Computed values

HISS predicts that Li3SbS4 (P-43m) (+1% equibiaxial strain in (001), other strain components zero) has a computed smallest direct gap of 2.965 eV.
HSE06+D3(BJ) predicts that AuSeCl (P-1) has a computed smallest direct gap of 1.388 eV.
HISS gives ordered PbSe0.25Te0.75 (P4/mmm) a computed smallest direct gap of 0.821 eV.
hybrid DFT (HSE06) predicts that SrNbNO2 (I4cm) has a computed smallest direct gap of 2.935 eV. Measurements on SrNbNO2 (alloy, I4/mcm) find a band gap of 1.9 eV (optical absorption edge).
DFT (LDA) gives Al6Si5 (R-3c) (+2% strain along [0001], no Poisson relaxation) a computed smallest direct gap of 0.721 eV.
AM05 predicts that CsTaTeO6 (P312) has a computed smallest direct gap of 2.220 eV.
hybrid DFT (HSE06) predicts that Pb2AlNbO6 (Fm-3m) (+2.4% strain along [110], no Poisson relaxation) has a computed smallest direct gap of 3.577 eV, a hole mass (harmonic mean over directions) of 0.422 m_e, an energy relative to the unstrained cell of 6.376 meV/atom and a uniaxial stress, positive in tension of 7.395 GPa.
HISS gives Be4Zn2S3Se3 (P3m1) a computed smallest direct gap of 4.150 eV and a hole mass (harmonic mean over directions) of 0.460 m_e.
hybrid DFT (HSE06) gives In4AlSb5 (Cm) a computed smallest direct gap of 0.652 eV.
DFT (LDA) predicts that C24F16N2 (P21/c) has a computed smallest direct gap of 1.696 eV.
LC-ωPBE gives BaCN2 (R-3m) (+1% equibiaxial strain in (0001), other strain components zero) a computed smallest direct gap of 10.29 eV.
DFT (LDA) gives CdZn2S3 (P3m1) ((11-20) biaxial strain, ε = +0.8%) a computed smallest direct gap of 1.196 eV.